Calculated properties

| crystal | symmetry | case | theory | result | experiment |
|---|---|---|---|---|---|
| hexagonal lanthanum sesquioxide (La2O3) | P-3m1 | at 8 GPa | DFT-PBEsol | lowest optical phonon at the zone centre (negative if imaginary) 114.7 cm⁻¹; mean linear thermal expansion coefficient at 300 K 7.956 10⁻⁶/K; mean Grüneisen parameter at 300 K 1.482; heat capacity at constant pressure at 300 K 106.30 J/(mol K); entropy at 298.15 K 119.00 J/(mol K) | La2O3 (P-3m1) at ambient pressure: linear thermal expansion coefficient 12 10⁻⁶/K (298 to 1273 K), heat capacity 108.8 J/(mol K) (298.15 K, evaluated compilation); La2O3 (hexagonal, P-3m1) at ambient pressure: standard entropy 127.3 J/(mol K) (298.15 K) |
| Al2CoRu | P4/mmm | - | PET-OMAD-S (machine-learned potential) | lowest optical phonon at the zone centre (negative if imaginary) 179.3 cm⁻¹; mean linear thermal expansion coefficient at 300 K 8.806 10⁻⁶/K; mean Grüneisen parameter at 300 K 1.702; heat capacity at constant pressure at 300 K 88.56 J/(mol K); entropy at 298.15 K 92.40 J/(mol K) | - |
| AgGeLi2 | F-43m | - | PET-OMAD-S (machine-learned potential) | lowest optical phonon at the zone centre (negative if imaginary) 141.2 cm⁻¹; mean linear thermal expansion coefficient at 300 K 23.67 10⁻⁶/K; mean Grüneisen parameter at 300 K 1.635; heat capacity at constant pressure at 300 K 92.80 J/(mol K); entropy at 298.15 K 120.84 J/(mol K) | - |
| silver gallium ditelluride (AgGaTe2) | I-42d | - | PET-OMAD-S (machine-learned potential) | lowest optical phonon at the zone centre (negative if imaginary) 31.26 cm⁻¹; mean linear thermal expansion coefficient at 300 K 8.470 10⁻⁶/K; mean Grüneisen parameter at 300 K 0.875; heat capacity at constant pressure at 300 K 97.24 J/(mol K); entropy at 298.15 K 178.00 J/(mol K) | linear thermal expansion coefficient 9.12 10⁻⁶/K (chalcopyrite, 301 K, average over axes, X-ray powder diffraction), standard entropy 186.8 J/(mol K) (298 K, EMF) |
| rutile GeO2 | P42/mnm | - | PET-OMAD-S (machine-learned potential) | lowest optical phonon at the zone centre (negative if imaginary) 123.0 cm⁻¹; mean linear thermal expansion coefficient at 300 K 5.363 10⁻⁶/K; thermal expansion coefficient across the c axis at 300 K 6.946 10⁻⁶/K; thermal expansion coefficient along the c axis at 300 K 2.195 10⁻⁶/K; mean Grüneisen parameter at 300 K 1.161; heat capacity at constant pressure at 300 K 52.50 J/(mol K) | linear thermal expansion coefficient 4.51 10⁻⁶/K (tetragonal, 300 K, directional average), linear thermal expansion coefficient 7.01 10⁻⁶/K (tetragonal, in the basal plane, 300 K), linear thermal expansion coefficient 1.61 10⁻⁶/K (tetragonal, along c, 300 K), Grüneisen parameter 1.166 (rutile, 293 K, thermal, from Hill average bulk modulus, ultrasonic pulse), heat capacity 50.166 J/(mol K) (tetragonal, 298 K) |
| MgPt | P-6m2 | - | DFT-PBEsol | lowest optical phonon at the zone centre (negative if imaginary) 174.3 cm⁻¹; mean linear thermal expansion coefficient at 300 K 14.55 10⁻⁶/K; thermal expansion coefficient across the c axis at 300 K 20.47 10⁻⁶/K; thermal expansion coefficient along the c axis at 300 K 2.700 10⁻⁶/K; mean Grüneisen parameter at 300 K 2.372; heat capacity at constant pressure at 300 K 48.18 J/(mol K) | - |
| HfSnTe4 | I-4 | - | DFT-PBEsol | lowest optical phonon at the zone centre (negative if imaginary) 26.42 cm⁻¹; mean linear thermal expansion coefficient at 300 K 11.18 10⁻⁶/K; mean Grüneisen parameter at 300 K 0.436; heat capacity at constant pressure at 300 K 146.58 J/(mol K); entropy at 298.15 K 315.78 J/(mol K) | - |
| antiperovskite Sc3BIn | Pm-3m | - | DFT-PBEsol | lowest optical phonon at the zone centre (negative if imaginary) 116.7 cm⁻¹; mean linear thermal expansion coefficient at 300 K 9.055 10⁻⁶/K; mean Grüneisen parameter at 300 K 1.183; heat capacity at constant pressure at 300 K 114.85 J/(mol K); entropy at 298.15 K 153.35 J/(mol K) | - |
| alpha-titanium (Ti) | P6_3/mmc | - | PET-OMAD-S (machine-learned potential) | lowest optical phonon at the zone centre (negative if imaginary) 135.9 cm⁻¹; mean linear thermal expansion coefficient at 300 K 3.933 10⁻⁶/K; mean Grüneisen parameter at 300 K 0.554; heat capacity at constant pressure at 300 K 23.33 J/(mol K); entropy at 298.15 K 30.18 J/(mol K) | linear thermal expansion coefficient 8.5 10⁻⁶/K (hcp, 298 K), Grüneisen parameter 1.2 (hcp, 293 K), heat capacity 25 J/(mol K) (at STP), standard entropy 30.6 J/(mol K) (298 K) |
| BLuSe3 | R-3c | - | DFT-PBEsol | lowest optical phonon at the zone centre (negative if imaginary) 11.20 cm⁻¹; mean electronic relative permittivity 7.442; mean linear thermal expansion coefficient at 300 K 3.574 10⁻⁶/K; mean Grüneisen parameter at 300 K 0.397; heat capacity at constant pressure at 300 K 109.65 J/(mol K); entropy at 298.15 K 183.65 J/(mol K) | - |
| Ru2Cu | P-3m1 | - | DFT-PBEsol | lowest optical phonon at the zone centre (negative if imaginary) 109.5 cm⁻¹; mean linear thermal expansion coefficient at 300 K 8.322 10⁻⁶/K; thermal expansion coefficient across the c axis at 300 K 8.184 10⁻⁶/K; thermal expansion coefficient along the c axis at 300 K 8.598 10⁻⁶/K; mean Grüneisen parameter at 300 K 2.048; heat capacity at constant pressure at 300 K 73.77 J/(mol K) | - |
| TiHfC2 | P4/mmm | - | DFT-PBEsol | lowest optical phonon at the zone centre (negative if imaginary) 227.2 cm⁻¹; mean linear thermal expansion coefficient at 300 K 5.950 10⁻⁶/K; thermal expansion coefficient across the c axis at 300 K 5.970 10⁻⁶/K; thermal expansion coefficient along the c axis at 300 K 5.909 10⁻⁶/K; mean Grüneisen parameter at 300 K 1.672; heat capacity at constant pressure at 300 K 73.76 J/(mol K) | - |
| distrontium nitride (Sr2N) | R-3m | - | PET-OMAD-S (machine-learned potential) | lowest optical phonon at the zone centre (negative if imaginary) 104.8 cm⁻¹; mean linear thermal expansion coefficient at 300 K 29.86 10⁻⁶/K; mean Grüneisen parameter at 300 K 0.563; heat capacity at constant pressure at 300 K 70.65 J/(mol K); entropy at 298.15 K 102.30 J/(mol K) | - |
| SiW | P-6m2 | - | DFT-PBEsol | lowest optical phonon at the zone centre (negative if imaginary) 329.8 cm⁻¹; mean linear thermal expansion coefficient at 300 K 4.380 10⁻⁶/K; thermal expansion coefficient across the c axis at 300 K 0.918 10⁻⁶/K; thermal expansion coefficient along the c axis at 300 K 11.31 10⁻⁶/K; mean Grüneisen parameter at 300 K 1.197; heat capacity at constant pressure at 300 K 43.90 J/(mol K) | - |
| ordered In0.25Ga0.75P | P-4m2 | - | PET-OMAD-S (machine-learned potential) | lowest optical phonon at the zone centre (negative if imaginary) 60.70 cm⁻¹; mean linear thermal expansion coefficient at 300 K 5.061 10⁻⁶/K; mean Grüneisen parameter at 300 K 0.653; heat capacity at constant pressure at 300 K 44.50 J/(mol K); entropy at 298.15 K 57.28 J/(mol K) | - |
| BAlN2 | P-4m2 | - | PET-OMAD-S (machine-learned potential) | lowest optical phonon at the zone centre (negative if imaginary) 406.6 cm⁻¹; mean linear thermal expansion coefficient at 300 K 3.308 10⁻⁶/K; thermal expansion coefficient across the c axis at 300 K 5.515 10⁻⁶/K; thermal expansion coefficient along the c axis at 300 K -1.107 10⁻⁶/K; mean Grüneisen parameter at 300 K 0.956; heat capacity at constant pressure at 300 K 52.68 J/(mol K) | - |
| Co2Si2Zr | I4/mmm | - | PET-OMAD-S (machine-learned potential) | lowest optical phonon at the zone centre (negative if imaginary) 171.1 cm⁻¹; mean linear thermal expansion coefficient at 300 K 8.154 10⁻⁶/K; mean Grüneisen parameter at 300 K 1.660; heat capacity at constant pressure at 300 K 107.35 J/(mol K); entropy at 298.15 K 113.70 J/(mol K) | - |
| hcp elemental magnesium (Mg) | P6_3/mmc | - | PET-OMAD-S (machine-learned potential) | lowest optical phonon at the zone centre (negative if imaginary) 127.1 cm⁻¹; mean linear thermal expansion coefficient at 300 K 27.09 10⁻⁶/K; thermal expansion coefficient across the c axis at 300 K 27.73 10⁻⁶/K; thermal expansion coefficient along the c axis at 300 K 25.80 10⁻⁶/K; mean Grüneisen parameter at 300 K 1.657; heat capacity at constant pressure at 300 K 24.44 J/(mol K) | linear thermal expansion coefficient 26.1 10⁻⁶/K (cph), linear thermal expansion coefficient 25 10⁻⁶/K (hcp, in the basal plane, 293 K), linear thermal expansion coefficient 26 10⁻⁶/K (along c, 293 K), Grüneisen parameter 1.42, heat capacity 25.4 J/(mol K) (hexagonal, 273 to 373 K) |
| NaPb3 | Pm-3m | - | DFT-PBEsol | lowest optical phonon at the zone centre (negative if imaginary) 52.54 cm⁻¹; mean linear thermal expansion coefficient at 300 K 23.89 10⁻⁶/K; mean Grüneisen parameter at 300 K 1.912; heat capacity at constant pressure at 300 K 103.80 J/(mol K); entropy at 298.15 K 219.08 J/(mol K) | - |
| gamma''-NbNi3 | I4/mmm | - | DFT-PBEsol | lowest optical phonon at the zone centre (negative if imaginary) 182.0 cm⁻¹; mean linear thermal expansion coefficient at 300 K 8.932 10⁻⁶/K; thermal expansion coefficient across the c axis at 300 K 8.816 10⁻⁶/K; thermal expansion coefficient along the c axis at 300 K 9.164 10⁻⁶/K; mean Grüneisen parameter at 300 K 1.911; heat capacity at constant pressure at 300 K 95.20 J/(mol K) | - |
| A15 V3Si | Pm-3n | - | PET-OMAD-S (machine-learned potential) | lowest optical phonon at the zone centre (negative if imaginary) 188.2 cm⁻¹; mean linear thermal expansion coefficient at 300 K 8.454 10⁻⁶/K; mean Grüneisen parameter at 300 K 1.627; heat capacity at constant pressure at 300 K 89.68 J/(mol K); entropy at 298.15 K 93.84 J/(mol K) | linear thermal expansion coefficient 8 10⁻⁶/K (A15, Cr3Si type), heat capacity 90.52 J/(mol K) (298 K, about 98% pure), standard entropy 101.46 J/(mol K) (298 K) |
| C2NbSi | P-4m2 | - | PET-OMAD-S (machine-learned potential) | lowest optical phonon at the zone centre (negative if imaginary) 224.1 cm⁻¹; mean linear thermal expansion coefficient at 300 K 2.390 10⁻⁶/K; mean Grüneisen parameter at 300 K 0.605; heat capacity at constant pressure at 300 K 68.72 J/(mol K); entropy at 298.15 K 62.80 J/(mol K) | - |
| wurtzite cadmium(II) selenide (CdSe) | - | - | PET-OMAD-S (machine-learned potential) | lowest optical phonon at the zone centre (negative if imaginary) 31.75 cm⁻¹; mean linear thermal expansion coefficient at 300 K 4.075 10⁻⁶/K; thermal expansion coefficient across the c axis at 300 K 3.270 10⁻⁶/K; thermal expansion coefficient along the c axis at 300 K 5.686 10⁻⁶/K; mean Grüneisen parameter at 300 K 0.440; heat capacity at constant pressure at 300 K 48.24 J/(mol K) | linear thermal expansion coefficient 3.8 10⁻⁶/K (300 K), linear thermal expansion coefficient 4.4 10⁻⁶/K (wurtzite, in the basal plane, 300 K), linear thermal expansion coefficient 3 10⁻⁶/K (wurtzite, along c, 300 K), heat capacity 49.43 J/(mol K) (wurtzite (α), 298.15 K) |
| AgLaSb2 | P4/nmm | - | DFT-PBEsol | lowest optical phonon at the zone centre (negative if imaginary) 54.33 cm⁻¹; mean linear thermal expansion coefficient at 300 K 13.66 10⁻⁶/K; mean Grüneisen parameter at 300 K 1.765; heat capacity at constant pressure at 300 K 100.40 J/(mol K); entropy at 298.15 K 176.56 J/(mol K) | linear thermal expansion coefficient 15 10⁻⁶/K (single crystal, 300 K, capacitive dilatometry of Bud'ko et al.) |